r2SCAN meta-GGA gives rock-salt LaSe (ε_biax = +0.5% in the (001) plane) a DOS within ~0.2 eV of EF of 0.572 states/eV per atom, a Fermi-surface average of vF of 7.179 10⁵ m/s, a direction-averaged Drude plasma frequency of 5.628 eV, an in-plane Drude plasma frequency of 5.596 eV, an intraband plasma frequency ωp (E ∥ c) of 5.691 eV and a bulk resistivity × MFP, directional mean of 11.86 10⁻¹⁶ Ω m². HSE06 hybrid DFT gives Cs2PdF5 (cesium palladium fluoride) (space group P4/mmm) a magnetization M of 0.00 μB/atom. r2SCAN meta-GGA predicts that CaRu2P2 (calcium ruthenium phosphide) (space group I4/mmm) has a mass density of 6.24 g/cm³, an atomisation energy per atom of 5.32 eV/atom and an electronic DOS g(EF) of 0.25 per eV per atom. r²SCAN+rVV10 predicts that Se11Br2 (space group C2) has a magnetization M of 0.00 μB/atom. LDA (VWN) predicts that D03 AlCu3 (ε_biax = +2.4% in the (001) plane, all other strains zero) has a calculated energy gap of 0.00 eV. HSE06 hybrid DFT predicts that Ba2CuHgO4 (barium copper mercury oxide) (space group P4/mmm) has a volume of 18.4 A^3/atom. r2SCAN meta-GGA predicts that NaPt6TlB2 (sodium platinum thallium boride) (space group P6/mmm) has a volume of 15.1 A^3/atom. SevenNet-0 (machine-learned potential) predicts that MnW intermetallic (space group Pm-3m) has an enthalpy of mixing ΔH_mix with respect to pure Im-3m tungsten and Im-3m manganese of -105.3 meV per atom. a study of an altermagnet's splitting in HSE06 (with r²SCAN's k-mesh correction) gives Ca2ScRuO6 (space group P21/c) (remark: from a coarse k-mesh) a HSE06 mean altermagnetic band splitting of 0.026 eV. r²SCAN+rVV10 gives Li3HSe (space group P6_3/mmc) a formation energy from the elements of -1.01 eV/atom. MEAM (force field) predicts that L10 AlTi (ε_biax = +3% in the (001) plane) has a lowest zone-center optical phonon frequency (negative if imaginary) of 255.5 cm-1. r2SCAN meta-GGA predicts that RbIrPbH6 (space group F-43m) has a volume of 13.6 A^3/atom. PET-OMat-S (machine-learned potential) gives Li3PS4 (space group I-42m) (uniaxial strain ε = -1% along [110]) an energy relative to the unstrained structure of 0.173 meV per atom and a uniaxial tensile stress (negative in compression) of -0.319 GPa. optB86b-vdW gives a freestanding sheet of SnSSe (parallel bilayer, S-on-S stacking) an interlayer binding energy of the bilayer of 0.330 J/m2. r2SCAN meta-GGA gives Th2Ru2Pb intermetallic (space group P4/mbm) a magnetization M of 0.00 μB/atom. r²SCAN, of the electrons alone, at long wavelengths gives marcasite RuP2 an index of refraction (n) of 4.172 and a Δn of 0.479. PET-MAD-S 1.6 (machine-learned potential) gives a neutral V_Te center (site 2 of 6) in Ge3Bi2Te6 (space group Cm) (vs. pure elements, 33 atoms/cell) (remark: doubtful: it includes the strain energy of another functional's geometry) a defect formation energy of 1.62 eV. r²SCAN, of the electrons alone, at long wavelengths predicts that PdInGaTe4 (palladium indium gallium telluride) (space group I-4) has a Δn of 0.037 and an index of refraction (n) of 3.430. HSE06, on the structure from r²SCAN, of the electrons alone, at long wavelengths predicts that K2ZrB2O6 (space group R-3m) has a HSE06 birefringence of 0.154 and an index of refraction calculated with HSE06 of 1.709. r2SCAN meta-GGA predicts that In4Sb3As (space group P-43m) has a lattice parameter along the a axis of 6.451 Å. DFT (PBEsol) gives PtAg intermetallic (space group R-3m) (at the lattice parameters of PtCu) a lowest zone-center optical phonon frequency (negative if imaginary) of 133.0 cm-1, a basal-plane resistivity due to electron-phonon scattering at 300 K of 1.790 micro-ohm cm, a phonon-limited resistivity along the c axis at 300 K of 2.428 micro-ohm cm, a dimensionless electron–phonon coupling λel-ph of 0.120 and an electronic mean free path at T = 300 K of 54.48 nm. r²SCAN+rVV10 gives NaLi4I5 (sodium lithium iodide) (space group Cmc2_1) a mass density of 3.35 g/cm³, a formation energy with respect to competing phases of 24 meV per atom and an atomisation energy per atom of 2.85 eV/atom. Tersoff (force field) gives alpha-BeO (ε_biax = -0.5% in the (0001) plane) an energy relative to the unstrained structure of 0.639 meV per atom and a mean in-plane normal stress in the tension-positive convention of -2.785 GPa. r2SCAN meta-GGA predicts that Sc2Cr3O12 (scandium chromium oxide) (space group P2_13) has a mass density of 2.46 g/cm³, a formation energy with respect to competing phases of 5 meV per atom and an atomisation energy per atom of 5.51 eV/atom. r2SCAN meta-GGA predicts that Pt2InS3 (platinum indium sulfide) (space group R-3m) has a mass density of 7.63 g/cm³ and an atomisation energy per atom of 4.27 eV/atom. As measured, unstrained WMoSe4 (alloy, P63/mmc) has a smallest direct gap of 1.6 eV (80 K, reflectance). B3PW91 predicts that WMoSe4 (tungsten molybdenum selenide) (space group P-6m2) (ε_biax = +2.25% in the (0001) plane, all other strains zero) has a calculated smallest valence-to-conduction band gap at the same k-point of 2.068 eV. In experiments on BaMoO3 (cubic perovskite, Pm-3m), the density is 7.08 g/cm³ (theoretical density). r²SCAN+U gives BaMoO3 (barium molybdenum oxide) (space group P2_1/m) a mass density of 6.62 g/cm³ and a formation energy with respect to competing phases of 37 meV per atom. r²SCAN+rVV10 predicts that Tl2Cu2SnSe4 (thallium copper tin selenide) (space group Ibam) has a mass density of 7.22 g/cm³, a formation energy with respect to competing phases of 32 meV per atom and an atomisation energy per atom of 3.39 eV/atom. Measurements on Mg2GeO4 (Fd-3m) find a highest zone-centre phonon of 777 cm⁻¹ (powder, Raman). DFT (PBEsol) gives Mg2GeO4 (space group Fd-3m) (remark: without LO-TO splitting) a maximum zone-center phonon frequency (no LO-TO splitting) of 744 cm-1. r2SCAN meta-GGA predicts that K2LaRu2O7 (potassium lanthanum ruthenium oxide) (space group I4/mmm) has a largest atom-resolved magnetic moment of 1.19 μB, a saturation magnetization of 0.00 T, a magnitude of the spin polarization at the Fermi level of 0.0 % and a ferromagnetic stabilization energy relative to the lowest competing magnetic order of -23 meV per magnetic atom. DFT (PBE) predicts that a neutral Li_i center in NbS2Cl2 (space group C2/m) (calculated in a cell of 30 atoms) (remark: doubtful) has a total spin magnetic moment of the cell of 0.333 μB and a maximum local spin moment of 0.045 μB. r2SCAN meta-GGA gives a (110)-oriented surface of Heusler GaTiNi2 (space group Fm-3m) (spin polarisation off) a vacuum work function of 4.35 eV.